Simulation summary

ScPd5Sb (P4/mmm, #123) (in the unit cell of ScPd5As) was studied in r2SCAN, where its density of states within about 0.2 eV of the Fermi level equals 0.168 states/eV per atom.
AuCuFe2O4 (P-6m2, #187) (ε_biax = +2.4% in the (0001) plane) was studied in LDA, where its density of states within about 0.2 eV of the Fermi level equals 1.183 states/eV per atom, its spin polarisation near the Fermi level equals -28.29 % and its largest spin moment on one atom equals 3.421 μB.
Within r²SCAN+SOC, the (001) surface of TiPt2Zn2 (C2/m) (13.3 Å film) is found to have a density of states within about 0.2 eV of the Fermi level of 0.382 states/eV per atom.
V6RhGa (Pm-3) was studied in vdW-DF3-opt1, where its density of states within about 0.2 eV of the Fermi level equals 1.134 states/eV per atom.
Within PBEsol, the (010) surface of Sn5Se6 (C2/m) (6.1 Å film) (remark: doubtful) is found to have a density of states within about 0.2 eV of the Fermi level of 0.516 states/eV per atom.
CaRuC (P4/nmm, #129) (at p = 3 GPa) was studied in r2SCAN, where its density of states within about 0.2 eV of the Fermi level equals 0.458 states/eV per atom.
Within vdW-DF2, Ag2LaCu (F-43m, #216) is found to have a density of states within about 0.2 eV of the Fermi level of 0.605 states/eV per atom and a mean Fermi velocity of 4.460 10⁵ m/s.
Within HSE06, Cr2Fe (Fmmm, #69) is found to have a density of states within about 0.2 eV of the Fermi level of 0.449 states/eV per atom, a spin polarisation near the Fermi level of 16.15 % and a largest spin moment on one atom of 2.969 μB.
Within PBEsol, MoCu3Al6 (P3m1, #156) is found to have a density of states within about 0.2 eV of the Fermi level of 0.367 states/eV per atom.
CoPdSi (F-43m, #216) was studied in r²SCAN+rVV10, where its density of states within about 0.2 eV of the Fermi level equals 0.558 states/eV per atom and its mean Fermi velocity equals 5.011 10⁵ m/s.
The (1 1 0) face of Y3Au2Zn (P4/mmm, #123) (5.0 Å thick film) was studied in MGGAC, where its density of states within about 0.2 eV of the Fermi level equals 0.983 states/eV per atom.
VTa2 (P-3m1) (on the lattice of VMo2) was studied in r2SCAN, where its density of states within about 0.2 eV of the Fermi level equals 1.271 states/eV per atom, its mean Fermi velocity equals 3.651 10⁵ m/s, its Drude plasma energy (mean over directions) equals 7.252 eV, its Drude plasma energy (in the basal plane) equals 6.985 eV, its Drude plasma energy (along c) equals 7.759 eV and its resistivity times mean free path, ρλ (mean over directions) equals 4.853 10⁻¹⁶ Ω m².
EuNi (Cmcm) (on the lattice of EuPd) was studied in optPBE-vdW (remark: doubtful: the average over energy may be far from the value at the Fermi level itself, and can even change the other way), where its density of states within about 0.2 eV of the Fermi level equals 4.095 states/eV per atom.
Y2Pt6B (Fm-3m) (on the lattice of Y2Ni6B) was studied in r²SCAN+rVV10, where its density of states within about 0.2 eV of the Fermi level equals 0.623 states/eV per atom.
Li6InSn (P-6m2, #187) was studied in r2SCAN, where its density of states within about 0.2 eV of the Fermi level equals 0.387 states/eV per atom.
Na3RhO4 (I4/mmm) was studied in r2SCAN, where its density of states within about 0.2 eV of the Fermi level equals 0.437 states/eV per atom, its spin polarisation near the Fermi level equals 92.96 % and its largest spin moment on one atom equals 0.988 μB.
Zr2CrAu (Fm-3m, #225) (in the unit cell of Zr2MoAu) was studied in LDA (VWN), where its density of states within about 0.2 eV of the Fermi level equals 1.097 states/eV per atom, its mean Fermi velocity equals 2.663 10⁵ m/s and its largest spin moment on one atom equals 0.000 μB.
UAsTe (P4/nmm, #129) ((001)-plane biaxial strain: +4.5%, cell clamped out of plane) was studied in AM05+SOC, where its density of states within about 0.2 eV of the Fermi level equals 1.971 states/eV per atom, its largest spin moment on one atom equals 1.747 μB and its largest orbital moment on one atom, in size equals 3.141 μB. Measurements on unstrained UAsTe (I4/mmm) find an ordered moment of 1.59 μB (for U, at liquid helium temperature, by neutron diffraction).
WRu2Zn (Fm-3m, #225) (at p = 7.5 GPa) was studied in vdW-DF3-opt1, where its density of states within about 0.2 eV of the Fermi level equals 0.156 states/eV per atom and its mean Fermi velocity equals 5.262 10⁵ m/s.
Within r2SCAN, Ta2W2Mo (I4mm, #107) is found to have a density of states within about 0.2 eV of the Fermi level of 0.493 states/eV per atom.
Within MS-PBEl, Ti2Ag5 (R-3m, #166) (at p = 6 GPa) is found to have a density of states within about 0.2 eV of the Fermi level of 0.539 states/eV per atom.
Ga2As2Se3Te3 (P2/m, #10) (uniaxial [010] strain of -0.5%) was studied in r2SCAN, where its density of states within about 0.2 eV of the Fermi level equals 0.360 states/eV per atom, its energy relative to the unstrained cell equals 0.232 meV/atom and its uniaxial stress, positive in tension equals -0.350 GPa.
MoCoSi (P4/nmm, #129) was studied in revTPSS, where its density of states within about 0.2 eV of the Fermi level equals 0.586 states/eV per atom.
Within LAK, Ba2PtNiS6 (Fm-3m, #225) is found to have a density of states within about 0.2 eV of the Fermi level of 1.046 states/eV per atom.